Task: estimate the r2SCAN result for IrBaNaH6 (F-43m) (remark: without LO-TO splitting).
Answer: highest zone-center phonon frequency 2038 cm⁻¹

Q: What does PBEsol give for GaCr2 (I4/mmm) (remark: without LO-TO splitting)?
A: The highest zone-center phonon frequency is 367 cm⁻¹.

Q: What does r2SCAN give for dimolybdenum nitride (I41/amd) (remark: has imaginary modes; without LO-TO splitting)?
A: The highest zone-center phonon frequency is 626 cm⁻¹.

Q: What does LDA give for PtRu (P4/mmm) (remark: without LO-TO splitting)?
A: The highest zone-center phonon frequency is 220 cm⁻¹.

Q: What does PBEsol give for niobium diphosphide (C2/m) ((001) in-plane biaxial strain of -1%) (remark: without LO-TO splitting)?
A: The highest zone-center phonon frequency is 442 cm⁻¹.

Q: What does vdW-DF-C09 give for GaRuMg (Pmmm) ((100) in-plane biaxial strain of +2.4%) (remark: without LO-TO splitting)?
A: The highest zone-center phonon frequency is 300 cm⁻¹.

Task: estimate the r2SCAN+U result for ferrous oxide (C2/c) (remark: without LO-TO splitting).
Answer: highest zone-center phonon frequency 522 cm⁻¹
In experiments on FeO (rock salt, Fm-3m), the highest zone-centre phonon is 320 cm⁻¹ (inelastic neutron scattering).

Q: What does r2SCAN give for PtSnSe (P213) (remark: without LO-TO splitting)?
A: The highest zone-center phonon frequency is 207 cm⁻¹.

Q: What does r2SCAN+U give for PbNi3P4O14 (P21/c) (remark: without LO-TO splitting)?
A: The highest zone-center phonon frequency is 1210 cm⁻¹.

Task: estimate the SevenNet-0 (machine-learned potential) result for SnAu2Ba (R-3m) (remark: without LO-TO splitting).
Answer: highest zone-center phonon frequency 78 cm⁻¹

Task: estimate the SevenNet-l3i5 (machine-learned potential) result for ZnLaSi (I41md) (remark: without LO-TO splitting).
Answer: highest zone-center phonon frequency 285 cm⁻¹

Task: estimate the MACE-MPA-0 (machine-learned potential) result for barium titanium selenide (P4mm) (remark: without LO-TO splitting).
Answer: highest zone-center phonon frequency 283 cm⁻¹

Q: What does r2SCAN+U+rVV10 give for VTl2Br2Cl4 (C2/m) (remark: without LO-TO splitting)?
A: The highest zone-center phonon frequency is 339 cm⁻¹.

Task: estimate the r2SCAN result for Pd3Rb2S4 (Fmmm) (remark: without LO-TO splitting).
Answer: highest zone-center phonon frequency 356 cm⁻¹

Q: What does r2SCAN give for FeB-type titanium monosilicide ([100]–[010] shear strain: +1.12%) (remark: without LO-TO splitting)?
A: The highest zone-center phonon frequency is 465 cm⁻¹.

Q: What does r2SCAN give for Al3InAs3Sb (P3m1) (remark: without LO-TO splitting)?
A: The highest zone-center phonon frequency is 375 cm⁻¹.

Task: estimate the r2SCAN result for Ga4As3Sb (P-4m2) (remark: without LO-TO splitting).
Answer: highest zone-center phonon frequency 266 cm⁻¹

Task: estimate the r2SCAN result for Sn2Ag2CaBa (Imm2) ((100) in-plane biaxial strain of -2.25%) (remark: without LO-TO splitting).
Answer: highest zone-center phonon frequency 160 cm⁻¹

Q: What does PET-OMAD-S (machine-learned potential) give for PbHg2ZnTe4 (R3m) (remark: without LO-TO splitting)?
A: The highest zone-center phonon frequency is 168 cm⁻¹.

Task: estimate the PBEsol result for Al6CuIr2 (P-3m1) (remark: without LO-TO splitting).
Answer: highest zone-center phonon frequency 319 cm⁻¹

Q: What does r2SCAN give for FeLa3SiS7 (P63) (remark: without LO-TO splitting)?
A: The highest zone-center phonon frequency is 548 cm⁻¹.

Task: estimate the r2SCAN result for Sr3FeN3 (P63/m) (remark: without LO-TO splitting).
Answer: highest zone-center phonon frequency 745 cm⁻¹

Task: estimate the r2SCAN result for PdRb2OSe (Imm2) ([010]–[001] shear strain: +5.4%) (remark: without LO-TO splitting).
Answer: highest zone-center phonon frequency 417 cm⁻¹

Task: estimate the HSE06 result for TiAgAl (P63/mmc) (remark: without LO-TO splitting).
Answer: highest zone-center phonon frequency 309 cm⁻¹

Q: What does PET-OMat-S (machine-learned potential) give for Al6ZrHf2 (P6/mmm) (remark: without LO-TO splitting)?
A: The highest zone-center phonon frequency is 414 cm⁻¹.

Q: What does BLYP give for indium(III) oxide (P63/mmc) (pressurized to 2 GPa) (remark: without LO-TO splitting)?
A: The highest zone-center phonon frequency is 562 cm⁻¹.
When In2O3 (cubic bixbyite, Ia-3) at ambient pressure is measured, the highest zone-centre phonon is 636.2 cm⁻¹ (single crystal, 10 K, Raman spectroscopy).

Task: estimate the PBEsol result for SnMg2SiN4 (I-4) ((001) biaxial strain, ε∥ = -4.5%, ε⊥ = 0) (remark: without LO-TO splitting).
Answer: highest zone-center phonon frequency 843 cm⁻¹

Q: What does PET-OMAD-S (machine-learned potential) give for In3AlP3Sb (Pm) (remark: without LO-TO splitting)?
A: The highest zone-center phonon frequency is 379 cm⁻¹.

Q: What does PET-MAD-S 1.6 (machine-learned potential) give for Lu4SnN2S (P-6m2) (remark: without LO-TO splitting)?
A: The highest zone-center phonon frequency is 396 cm⁻¹.

Q: What does HSE06 give for InRh2Zn (Fm-3m) (remark: without LO-TO splitting)?
A: The highest zone-center phonon frequency is 206 cm⁻¹.

Q: What does SevenNet-0 (machine-learned potential) give for AuNa2K3O2Te (P-4m2) (remark: without LO-TO splitting)?
A: The highest zone-center phonon frequency is 571 cm⁻¹.

Task: estimate the HSE06 result for SnCd3Se4 (I-42m) (+2% strain applied along the [100] axis) (remark: without LO-TO splitting).
Answer: highest zone-center phonon frequency 171 cm⁻¹